[measured] V3Ge (A15, Pm-3n, 8 atoms per cell): unit cell volume = 108.5 Å³, or 13.57 Å³ per atom
[measured] Li3Pr2B3O9 (P21/c, 68 atoms per cell, diffraction): unit cell volume = 703.2 Å³, or 10.34 Å³ per atom
[measured] FeCo (Pm-3m, Z = 1, diffraction): unit cell volume = 23.32 Å³, or 11.66 Å³ per atom
[measured] AuBr3 (P21/c, 32 atoms per cell, diffraction): unit cell volume = 981.2 Å³, or 30.66 Å³ per atom
[measured] SrAg5 (P6/mmm, Z = 1, diffraction): unit cell volume = 127.8 Å³, or 21.29 Å³ per atom
[measured] CaHBr (PbFCl type, P4/nmm, 6 atoms per cell): unit cell volume = 116.5 Å³, or 19.42 Å³ per atom
[measured] AgInSe2 (chalcopyrite, I-42d, 16 atoms per cell, 298 K): unit cell volume = 435.3 Å³, or 27.20 Å³ per atom
[measured] NiO (NaCl type, Fm-3m, Z = 4, defective or distorted structure): unit cell volume = 72.43 Å³, or 9.05 Å³ per atom
[measured] C8H12ClNO2 (P-1, Z = 2, 100 K, diffraction): unit cell volume = 418.2 Å³, or 8.71 Å³ per atom
[measured] SrB6 (Pm-3m, Z = 1): unit cell volume = 73.84 Å³, or 10.55 Å³ per atom
[measured] Li3NbO4 (I-43m, 64 atoms per cell, 295 K, diffraction): unit cell volume = 595.2 Å³, or 9.30 Å³ per atom
[measured] SrLa2Al2O7 (I4/mmm, 24 atoms per cell, X-ray diffraction): unit cell volume = 287.1 Å³, or 11.96 Å³ per atom
[measured] Yb2Cu4As3 (P-62m, 36 atoms per cell, diffraction): unit cell volume = 614.8 Å³, or 17.08 Å³ per atom
[measured] BiOBr (tetragonal, P4/nmm, 6 atoms per cell): unit cell volume = 125.2 Å³, or 20.87 Å³ per atom
[measured] Cr2B (CuAl2 type, I4/mcm, Z = 4): unit cell volume = 115.9 Å³, or 9.66 Å³ per atom
[measured] CaMg(CO3)2 (dolomite, R-3, hexagonal axes, Z = 3): unit cell volume = 321.4 Å³, or 10.71 Å³ per atom